We ran DFT-r2SCAN on the orthorhombic Th₂Zn₂In (041) surface (Cmmm, no. 65) and found that its work function φ is 3.40 eV. When C21H15BrO (Cc) is calculated with r²SCAN+rVV10, the atomic volume is 10.0 A^3/atom. When tetragonal CaZrFe₄Si₄ (P4/mmm, no. 123) is calculated with DFT-r2SCAN, the R(450 nm) is 43 %, the R(550 nm) is 47 %, the R(633 nm) is 51 % and the R(650 nm) is 51 %. When rhombohedral ZrNb₃O₆ (R3̄, no. 148) (for T = 300 K) is calculated with DFT-r2SCAN, the cutoff frequency for 50% of the phonon heat transport is 55 1/cm and the cutoff frequency for 90% of the phonon heat transport is 113 1/cm. We ran DFT (LDA) on Co3NiCu2 (Amm2) (remark: doubtful: it includes the strain energy of another functional's geometry) and found that its E_f is 0.13 eV per atom. When Sr2AlZrS5 (Cmc21) is calculated with DFT-r2SCAN, the local magnetic moment on Zr is 0.18 Bohr magnetons. We ran DFT-HSE06 on the tetragonal SnVSbO₆ (110) surface (P4₂nm, no. 102) (outermost layer 3 O, subsurface Sn₂V₂Sb₂O₆, from the bulk band edges) and found that its surface ionization potential is 7.17 eV. When Si on Ga's site in RuGa2 (Fddd) is calculated with DD-RSH-CAM, the (+/0) CTL above the VBM is 0.32 eV and the (+/0) CTL below the CBM is 0.00 eV. We ran r²SCAN shifted to the HSE06 gap on orthorhombic FrGd₂F₇ (Cmmm, no. 65) and found that its na(589 nm) is 1.51, its n (E ∥ b, λ = 589 nm) is 1.51 and its RI at 589 nm (along c) is 1.50. We ran DFT-HSE06 on the tetragonal Co₂AgCu (100) surface (I4/mmm, no. 139) (7.1 Å slab) and found that its theoretical electronic band gap is 0.00 eV. When rhombohedral TiNb₄ (R3̄m, no. 166) is calculated with PET-OMat-S (machine-learned potential), the lowest Γ-point phonon frequency excluding acoustic modes (imaginary reported as negative) is 123.7 1/cm. When trigonal KCeCr₂O₈ (P3̄m1, no. 164) is calculated with r²SCAN+U, the electron effective mass is 3.10 m_e. We ran r²SCAN+rVV10 shifted to the HSE06 gap on Ag5CdCl12 (P-1) and found that its theoretical excess of the optical onset over the energy gap is 0.02 eV, its direct-transition absorption onset at α = 10 × 10⁴ cm⁻¹ is 1.60 eV, its coefficient of direct absorption for 589 nm light is 7.9 per μm and its ideal solar cell efficiency η (thickness L = 0.5 μm, direct absorption) is 32.1 %. We ran r²SCAN+rVV10 with HSE06 band edges on a Mg-for-Al substitution in orthorhombic CH₁₀AlFN₂O₆P₂ (Cmcm, no. 63) (remark: further charges may be stable) and found that its number of unpaired electrons in the 0 charge state is 1 and its number of unpaired electrons in the -1 charge state is 0.00. When BaTi8O16 (I-4) is calculated with DFT-HSE06, the theoretical electronic band gap is 1.23 eV. We ran r²SCAN+rVV10 on tetragonal Nb₃Se₂ (I4/mmm, no. 139) and found that its exfoliation energy normalised by in-plane area is 29.5 meV/Å^2 and its non-dispersion part of the exfoliation energy is 6.6 meV/Å^2. We ran r²SCAN+U on trigonal Ac₃Al₂MoO₉ (P3̄m1, no. 164) and found that its nearest-neighbour bond length d(Al–O) is 1.89 angstrom, its nearest-neighbour bond length d(Mo–O) is 2.08 angstrom and its nearest-neighbour bond length d(Ac–O) is 2.76 angstrom. We ran DFT-r2SCAN on orthorhombic MgPd₅Au₂ (Pbam, no. 55) and found that its atomic volume is 15.6 A^3/atom. When orthorhombic NpO₂(IO₃) (Pna2₁, no. 33) is calculated with DFT-r2SCAN, the elastic modulus c44 is 58.5 GPa, the elastic modulus c55 is 16.0 GPa and the elastic modulus c66 is 21.7 GPa. When ilmenite NiTiO₃ (R3̄, no. 148) (double counting: following, bands: r2scan, kelvin: 600, wavelength: 633) is calculated with r²SCAN+DMFT at 600 K with no U on the anions, the theoretical paramagnetic bandgap Eg in the dynamical mean-field theory optics calculation is 3.2 eV, the 633 nm optical reflectivity within DMFT is 17 %, the DMFT-calculated linear absorption coefficient for 633 nm light is 0.0 per μm, the DMFT absorption onset (α = 5 μm⁻¹) in the insulating state is 3.2 eV and the DMFT solar absorptance of an insulating film 200 nm thick is 4 %. We ran r²SCAN+rVV10 on monoclinic K₂AuAsS₄ (P2₁/m, no. 11) and found that its F_vib(50 K) is 32 meV atom⁻¹, its F_vib(100 K) is 26 meV atom⁻¹, its F_vib(200 K) is 2 meV atom⁻¹, its F_vib(298 K) is -32 meV atom⁻¹, its F_vib(600 K) is -177 meV atom⁻¹ and its F_vib(1000 K) is -430 meV atom⁻¹. We ran r²SCAN+rVV10 on monoclinic RuHBrCl₆ (C2, no. 5) and found that its paramagnetic Curie temperature θp is -12 K. We ran DFT-r2SCAN on hexagonal CaMgPt (P6̄2m, no. 189) and found that its N(EF) with SOC is 0.36 per eV per atom and its cohesive energy including spin-orbit coupling is 3.81 eV per atom. When Zr2FePd (Fm-3m) (double counting: fixed, bands: pbesol, kelvin: 600) is calculated with PBEsol+DMFT at 600 K with a fixed double counting, the relative DMFT spectral weight of the magnetic ions at the poorer gap edge (taken as 0 for no gap or a gap set by a wide band) is 0.00 %. We ran r²SCAN+rVV10 on CsKMg2P2 (P4mm) and found that its E_hull is 16 meV atom⁻¹, its cohesive energy (E_coh) is 2.87 eV per atom and its crystal density is 2.91 g/cm^3. We ran r²SCAN+rVV10 on natroxalate (Na₂C₂O₄) and found that its maximum phonon frequency ω_max at the Gamma point (no NAC) is 1659 1/cm, its scattering efficiency S of the strongest band at Raman shifts from 120 to 400 cm⁻¹ is 22.1 10⁻⁹ per cm and steradian, its area of the dominant Raman band in the 120–400 cm⁻¹ window normalised to the whole-spectrum area is 13 % and its combined scattering efficiency of all Raman peaks from 120 to 400 cm⁻¹ (longitudinal optical phonons omitted) is 61.8 10⁻⁹ per cm and steradian. In experiments on it, the highest zone-centre phonon is 1643 cm⁻¹ (Raman microprobe). We ran HSE06+SOC on hole carriers in orthorhombic KNaTe (Pnma, no. 62) and found that its thermopower at 600 K for a doping level of 1e+18 cm⁻³ is 654 μV/K, its thermopower at 600 K for a doping level of 1e+19 cm⁻³ is 457 μV/K, its thermopower at 600 K for a doping level of 1e+20 cm⁻³ is 266 μV/K and its thermopower at 600 K for a doping level of 1e+21 cm⁻³ is 100 μV/K. When a vacancy on the O sublattice adjacent to a vacancy on the O sublattice in orthorhombic Si₂N₂O (Cmc2₁, no. 36) is calculated with DFT-HSE06 (remark: v_O–v_O(+4) may not be converged), the (4+/2+) CTL above the VBM is 0.40 eV and the (4+/2+) CTL below the CBM is 6.21 eV. We ran DFT-r2SCAN on tetragonal SrLaAlO₄ (I4mm, no. 107) and found that its frequency of the highest polar LO mode is 714 1/cm. We ran DFT-r2SCAN on orthorhombic La₂Pt₂In (Cmmm, no. 65) and found that its nearest-neighbour bond length d(Pt–In) is 2.85 angstrom and its nearest-neighbour bond length d(La–Pt) is 2.99 angstrom. We ran r²SCAN+rVV10 on rhombohedral Tl₂RaS₂ (R3̄m, no. 166) and found that its E_hull is 12 meV atom⁻¹, its cohesive energy (E_coh) is 3.66 eV per atom, its crystal density is 7.26 g/cm^3 and its ΔEf with SOC is -1.110 eV per atom. We ran DFT-r2SCAN on monoclinic Cs₂La₂CeO₆ (C2/m, no. 12) and found that its electron density-of-states effective mass is 41 m_e, its effective conduction band density of states (300 K) is 6.6e+21 cm^-3, its energy difference between the first and second conduction bands is 0.20 eV, its hole effective mass mh* is 3.6 m_e, its valence-band density-of-states effective mass is 7.8 m_e and its effective valence band density of states (300 K) is 5.4e+20 cm^-3.